Computed values

- As2O6Sr [P-31m, no. 162], nitrogen-on-oxygen substitution (N_O): r²SCAN with HSE06 band edges zero-phonon line (ZPL) for hole capture at q = -1 3.12 eV, d_FC (hole capture, initial charge state -1) 1.22 eV, mean phonon energy of the q → q + 1 hole-capture transition with q = -1 64 meV, lower limit of the Huang-Rhys parameter for hole capture at q = -1 19.2, classical barrier ΔE_b for non-radiative hole capture in the -1 charge state 0.73 eV, E_em (radiative h⁺ capture, initial charge -1) 1.89 eV
- CoHf2In [C2/m, no. 12]: r2SCAN calculated band gap in the presence of spin-orbit coupling 0.00 eV
- Rh5B2 [C2/c]: r2SCAN unscreened Drude plasma frequency ħω_p 2.80 eV, minimum unscreened plasma energy over polarizations 2.57 eV, Q_LSP (−ε′/ε″) at 633 nm 0.52, solar absorptivity of the opaque material 30 %, visible transmittance T_vis at a film thickness of 10 nm 20 %, width of the hyperbolic frequency range 0.00 eV
- stannic oxide [P2_1/c, no. 14]: PET-OMat-S+D3(BJ) (machine-learned potential) mean atomic volume 12 Å³ per atom [experiment: SnO2 (P42/mnm): volume 11.92 Å³/atom (diffraction)]
- Na2Ni2TeO6 [C2/m]: r²SCAN+U net magnetic moment μ 0.0 μB per atom
- spinel zinc cobaltite: PET-MAD, harmonic, on a structure that the potential relaxed and DFT didn't (remark: without LO-TO splitting) ω_max(Γ) 697 cm-1 [experiment: ZnCo2O4 (Fd-3m): highest zone-centre phonon 717.8 cm⁻¹ (film, resonance Raman)]
- glassy La0.61Al0.39O0.61N0.59: r²SCAN+rVV10 (remark: a learned potential made the glass; this method failed its lab check; its conductivities tend to be low) thermal conductivity (Allen-Feldman, 300 K) 0.714 W/(m K), thermal diffusivity D at T = 300 K 0.355 mm²/s
- cooperite (platinum monosulfide): r2SCAN Fröhlich α for holes 0.16, electron Fröhlich coupling constant 0.18
- CuIn2 [Fddd, no. 70]: r2SCAN reflectance at a wavelength of 450 nm 81 %, reflectance at a wavelength of 550 nm 82 %, reflectance at a wavelength of 633 nm 82 %, reflectance at a wavelength of 650 nm 82 %
- LiNdO4Ti [P4/nmm, no. 129], at 300 K: r2SCAN phonon frequency at 50% of cumulative κ_lat (grain size 100 nm) 148 cm-1, phonon frequency at 90% of cumulative κ_lat (grain size 100 nm) 410 cm-1
- CuFe2F8·2H2O [C2/c]: r²SCAN+U pressure coefficient of the band gap dE_g/dP -82.2 meV/GPa, calculated slope of E_g versus the natural logarithm of volume 2.94 eV, calculated derivative of the smallest direct gap with respect to ln V 2.61 eV, slope of ln(magnetic moment) vs. ln(volume) 0.02, B 35.8 GPa
- I4/mcm W5Si3(110) on F-43m AlSb(110): r²SCAN+rVV10 d_min (film–substrate) 2.40 Å, interface dipole 0.25 eV